When BaCuP2 (space group P2/m, monoclinic) is calculated with DFT (r2SCAN), the volume is 23.5 Å³ per atom.

When Y6CO2N2 (space group C2/m, monoclinic) is calculated with DFT (r2SCAN), the volume is 16.3 Å³ per atom.

When PbSiP2 (space group P3m1, trigonal) (-4.5% biaxial strain in the (0001) plane) is calculated with rev-vdW-DF2, the volume is 24.0 Å³ per atom.

We ran TM on YGaO2Te (space group P4mm, tetragonal) and found that its volume is 18.1 Å³ per atom.

As measured, C20H14N2O8 (P-1) at ambient pressure has a volume of 9.84 Å³/atom (296 K, diffraction). When C20H14N2O8 (space group P-1, triclinic) (at 4 GPa) is calculated with SevenNet-l3i5+D3(BJ) (machine-learned potential), the volume is 7.9 Å³ per atom.

When CaAgAuSiTe3Se (space group P1, triclinic) is calculated with PET-OMat-S (machine-learned potential), the volume is 30.7 Å³ per atom.

When Ni4Cu7Zn (space group P63) is calculated with DFT (r2SCAN), the volume is 11.2 Å³ per atom.

When Sr3PbSe4 (space group P4/mmm) is calculated with DFT (PBEsol), the volume is 29.4 Å³ per atom.

In the lab, KCd(CO3)F (P-6c2) shows a volume of 14.43 Å³/atom (293 K, diffraction). When KCd(CO3)F (space group P-6c2, hexagonal) is calculated with DFT (r2SCAN), the volume is 14.5 Å³ per atom.

When Ti5Mo (space group P4/mmm, tetragonal) is calculated with DFT (r2SCAN), the volume is 16.9 Å³ per atom.

When Cs2AgInCl6 (Fm-3m) is measured, the volume is 28.68 Å³/atom (213 K, diffraction). When caesium silver indium chloride double perovskite (space group Fm-3m, cubic) is calculated with optB86b-vdW, the volume is 28.6 Å³ per atom.

When SbNiO3 (space group Pnma, orthorhombic) is calculated with DFT (PBEsol) (remark: not the ground state; doubtful), the volume is 10.6 Å³ per atom.

When MgCd3S2Se2 (space group Fmm2, orthorhombic) is calculated with DFT (r2SCAN), the volume is 26.4 Å³ per atom.

When CsLaSTe (space group R3m, rhombohedral) is calculated with PET-MAD-S 1.6 (machine-learned potential), the volume is 37.4 Å³ per atom.

We ran r2SCAN+rVV10 on RbKMg2P2 (space group P4mm, tetragonal) and found that its volume is 25.5 Å³ per atom.

We ran DFT (r2SCAN) on ScFeCo2 (space group R-3m, rhombohedral) and found that its volume is 13.6 Å³ per atom.